Calculated properties

When Ag₂ThCl₆ [Pnnm] is calculated with r²SCAN+rVV10, the calculated least direct gap with spin-orbit coupling is 3.43 eV. When YScCu2Ga2 [P-3m1] is calculated with r2SCAN, the absorption of a small sphere in water (400 to 700 nm) is 23 μm²/μm³ and the absorption of a small sphere in water (700 to 1350 nm) is 6.0 μm²/μm³. We ran HSE06 on Zr2SnS3Se3 [P3m1] (remark: doubtful: it includes the strain energy of another functional's geometry) and found that its formation energy is -1.19 eV/atom. When RbAgPbCl₆ [P312] is calculated with r²SCAN+rVV10, the electron effective mass is 1.90 m_e. We ran HSE06 on ordered Mg₀.₅Hg₀.₅I [R3̄m] and found that its calculated least direct gap is 3.46 eV, its calculated band gap with spin-orbit coupling is 3.06 eV and its calculated least direct gap with spin-orbit coupling is 3.40 eV. We ran r2SCAN on AgAu₃Zn₄ [R3̄m] and found that its resistivity times mean free path along worst axis is 10.4 ×10⁻¹⁶ Ω m². When Li₄Rh₂TlIn [P4̄m2] is calculated with r2SCAN, the mean Bader basin volume (Li) is 3.5 Å³, the mean Bader basin volume (Rh) is 28.4 Å³, the mean Bader basin volume (Tl) is 28.6 Å³ and the mean Bader basin volume (In) is 25.3 Å³. We ran r²SCAN+rVV10 on (AsCl4)(AsF6) [P4/n] and found that its electron density of states mass is 3.8 m_e, its effective density of conduction states at 300 K is 1.8e+20 per cm³, its distance to the next conduction band is 0.14 eV, its hole mass is 7.2 m_e, its hole density of states mass is 13 m_e and its effective density of valence states at 300 K is 1.2e+21 per cm³. When Ni₃Cu [Pnma] is calculated with r2SCAN, the nearest neighbours (Ni–Ni) is 2.43 Å and the nearest neighbours (Ni–Cu) is 2.45 Å. When NiRuF6 [R-3] is calculated with r²SCAN+U, the rms displacement at 298 K (Ni, c) is 0.082 Å, the rms displacement at 298 K (Ni, perpendicular to c) is 0.087 Å, the rms displacement at 298 K (Ru, c) is 0.074 Å, the rms displacement at 298 K (Ru, perpendicular to c) is 0.079 Å, the rms displacement at 298 K (F, c) is 0.112 Å and the rms displacement at 298 K (F, perpendicular to c) is 0.108 Å. When the junction between KTa₀.₅Sb₀.₅O₃ and PbZr₀.₅Ti₀.₅O₃ on KNbO₃(001) is calculated with a dielectric-dependent hybrid+SOC, the hole barrier from the first layer into the second is -1.412 eV, the calculated first layer's gap is 4.916 eV and the calculated second layer's gap is 3.136 eV. When Li₄HfVO₆ [C2] is calculated with r²SCAN+U shifted to the HSE06 gap, the onset of direct absorption at 1 per μm is 3.12 eV, the calculated onset above band gap is 0.05 eV, the onset of direct absorption at 10 per μm is 4.76 eV, the direct absorption at 589 nm is 0.00 per μm and the efficiency of an ideal solar cell 0.5 μm thick by direct absorption is 1.4 %. Experimentally, InP (P63mc) has a band gap of 1.42 eV (nanostructure, 300 K, photoluminescence). We ran HLE16 on wurtzite InP [P63mc] (+1.5% shear strain between [11-20] and [0001]) and found that its calculated smallest direct gap is 1.239 eV. We ran r2SCAN on Sr3CaNb2O9 [P21/c] and found that its elastic constant (C44) is 73.9 GPa, its elastic constant (C55) is 70.6 GPa, its elastic constant (C66) is 75.1 GPa, its elastic constant (C15) is 3.4 GPa, its elastic constant (C25) is 10.7 GPa and its elastic constant (C35) is 0.9 GPa. We ran r2SCAN on CaRe₂Si₂ [Imma] and found that its calculated band gap is 0.00 eV. We ran r2SCAN on LaRh3GaB [Cmcm] and found that its absorption of a small sphere in water (400 to 700 nm) is 15 μm²/μm³ and its absorption of a small sphere in water (700 to 1350 nm) is 5.1 μm²/μm³.